Calculated properties

HSE06 run on monoclinic Cd5HgS3Te3 [Cm, monoclinic], under biaxial strain of +1.6% in the (001) plane finished: computed bandgap energy = 1.15 eV
optB88-vdW run on InTaO4 [Cmcm], -1.6% biaxial strain in the (001) plane finished: volume per atom = 14.8 A^3/atom; vs measured: unstrained InTaO4 (P2/c): volume 11.98 Å³/atom (diffraction)
r2SCAN run on Mn3C2 [Pnma] finished: density of states at the Fermi level = 0.46 per eV per atom
r2SCAN run on orthorhombic intermetallic HfRh6Zn5 [Cmmm, orthorhombic] finished: formation energy = -0.62 eV per atom
r2SCAN+rVV10 run on orthorhombic aluminum hafnium vanadium oxide (AlHfVO6) [Pna21, orthorhombic] finished: formation energy = -3.21 eV per atom
r2SCAN run on YPd2Pt [P4/mmm] finished: DOS(E_F) (with SOC) = 0.49 per eV per atom
GAM run on La2NiGaO6 [C2/m], spins ferromagnetic (remark: doubtful: it includes the strain energy of another functional's geometry) finished: formation energy = -2.01 eV per atom
r2SCAN+U run on orthorhombic magnesium iron gallium oxide (MgFeGaO4) [Imma, orthorhombic], (211) facet (remark: may be polar) finished: surface energy γ = 1.57 J/m²
r2SCAN run on monoclinic rubidium gallium plutonium oxide (Rb2GaPu3O12) [C2/m, monoclinic] finished: hull distance = 91 meV per atom, E_coh per atom = 5.08 eV per atom, density = 6.35 g/cm3, spin-orbit-corrected formation energy per atom = -2.493 eV per atom
r2SCAN+rVV10 run on monoclinic Rb2TcI2Br4 [C2/m, monoclinic] finished: computed bandgap energy = 1.54 eV
r2SCAN+U run on SrLaMnFeO6 [Pmma] finished: hull distance = 20 meV per atom, density = 6.21 g/cm3
HSE06 + spin-orbit coupling run on tetragonal lithium copper oxide (LiCuO) [I4/mmm, tetragonal], electrons as charge carriers finished: highest power factor normalised by the relaxation time at 300 K = 6.4 ×10¹⁰ W/(m K² s), highest power factor normalised by the relaxation time at 600 K = 17 ×10¹⁰ W/(m K² s), highest power factor normalised by the relaxation time at 900 K = 30 ×10¹⁰ W/(m K² s)
r2SCAN+rVV10 run on trigonal Si3PH [P3m1, trigonal] finished: magnetization M = 0.00 Bohr magnetons per atom
r2SCAN+rVV10 run on Zn2GeTe4 [I-4] finished: mean surface energy of the equilibrium morphology = 0.51 J/m², fraction of the Wulff shape covered by the predominant {hkl} family = 34 %, Wulff shape flatness = 1, elongation of the Wulff shape = 1.03, equilibrium crystal shape (ECS) sphericity Ψ = 0.95, formation energy at a particle size of 5 nm = -0.190 eV per atom
r2SCAN+U run on monoclinic cesium thallium molybdenum fluoride (Cs2TlMo3F12) [C2/m, monoclinic] finished: effective mass of electrons along the crystallographic b axis = 0.69 m_0, electron m* at 26° relative to the a–b plane normal = 1.8 m_0, effective mass of electrons at an angle of 7° to [10−1] = 3.2 m_0
r2SCAN run on orthorhombic LiO3 (lithium ozonide) [Imm2, orthorhombic] finished: elastic constant C44 = 20.5 GPa, elastic constant C55 = 22.6 GPa, elastic constant C66 = 20.2 GPa
r2SCAN+rVV10 run on cubic sodium praseodymium telluride (NaPrTe2) [Fd-3m, cubic] finished: modulus of rigidity (G) = 20.2 GPa, modulus of elasticity = 50.2 GPa, Poisson coefficient = 0.24, density = 5.22 g/cm3, hydrostatic bulk modulus = 32.6 GPa, A^U = 0.29
r2SCAN+rVV10 run on trigonal Ge2Sb2Te5(0001) deposited on tetragonal SrHBr(001) finished: ideal work of separation = 0.196 J/m², closest atomic contact across the interface = 3.70 Å, interface dipole Δ = 0.129 eV
r2SCAN+rVV10 run on 4H-tin(IV) sulfide [P63mc, hexagonal] finished: energy spacing of the two uppermost valence bands = 0.02 eV
r2SCAN run on InGa2Sn [Cmcm], 119Sn Mössbauer spectrum finished: Sn IS vs. CaSnO3 or SnO2 = 2.46 mm/s, quadrupolar splitting for Sn = 0.23 mm/s, electric field gradient V_zz at Sn = -2.55 ×10²¹ V/m², η_Q(Sn) = 0.64
r2SCAN+rVV10 run on triclinic C13H12N2O4S2 [P-1, triclinic] finished: hull distance = 317 meV per atom, E_coh per atom = 4.86 eV per atom, density = 1.54 g/cm3
r2SCAN run on monoclinic lanthanum gallium americium oxide (LaGa4Am3O12) [Pm, monoclinic] finished: 2p orbital population per O atom (occupied states) = 4.9, normalized first moment of the occupied O 2p projected density of states about the VBM = -3.90 eV
MACE-MPA-0+D3(BJ) (machine-learned potential) run on rhombohedral As3SeS2Cl3 [R3, rhombohedral] finished: formation energy = -0.46 eV per atom
HSE06 run on Mn2O(PO4) [P-1] finished: computed bandgap energy = 1.81 eV
r2SCAN run on Ni9InSi2 [P4/mmm] finished: electric field gradient V_zz at In = 2.88 ×10²¹ V/m², η_Q(In) = 0.00, magnitude of the In quadrupole coupling constant = 53.8 MHz, frequency of the uppermost In NQR line = 8.97 MHz, electric field gradient V_zz at Si = -0.34 ×10²¹ V/m², η_Q(Si) = 0.00
r2SCAN run on rhombohedral strontium calcium tungsten oxide (SrCa2WO6) [R-3, rhombohedral] finished: electric field gradient V_zz at Sr = 6.87 ×10²¹ V/m², η_Q(Sr) = 0.00, magnitude of the Sr quadrupole coupling constant = 50.7 MHz, frequency of the uppermost Sr NQR line = 8.45 MHz, electric field gradient V_zz at Ca = 3.61 ×10²¹ V/m², η_Q(Ca) = 0.00
r2SCAN+rVV10 with HSE06 band edges run on CdZnSe2 [Pmn21], interstitial H finished: charge-state transition level (1+/1-) referenced to the VBM = 1.32 eV, charge-state transition level (1+/1-) under the CBM = 0.52 eV
r2SCAN+D3(BJ) run on orthorhombic ICl (iodine chloride) [Cmcm, orthorhombic], bromine atom occupying an iodine lattice site, on 1 of 16 sublattice sites finished: computed largest gap near E_F = 1.685 eV, computed gap between the highest occupied and lowest unoccupied levels = 1.685 eV
PBEsol run on orthorhombic intermetallic YCu3Zn2 [Cmmm, orthorhombic] finished: computed bandgap energy = 0.00 eV
HSE06 run on tetragonal Cs2TaOCl5 [I4mm, tetragonal] finished: CBM effective mass = 1.78 m_0
r2SCAN run on orthorhombic intermetallic Mn2Co3Zn [Cmmm, orthorhombic] finished: L* value = 75, a* = 0.00, b* (CIELAB color) = -5, C*_ab = 5
r2SCAN+rVV10 run on monoclinic KMnPSe5 [C2/m, monoclinic] finished: electric field gradient V_zz at K = -1.37 ×10²¹ V/m², η_Q(K) = 0.20, magnitude of the K quadrupole coupling constant = 1.99 MHz, frequency of the uppermost K NQR line = 1.00 MHz, electric field gradient V_zz at Mn = -1.62 ×10²¹ V/m², η_Q(Mn) = 0.63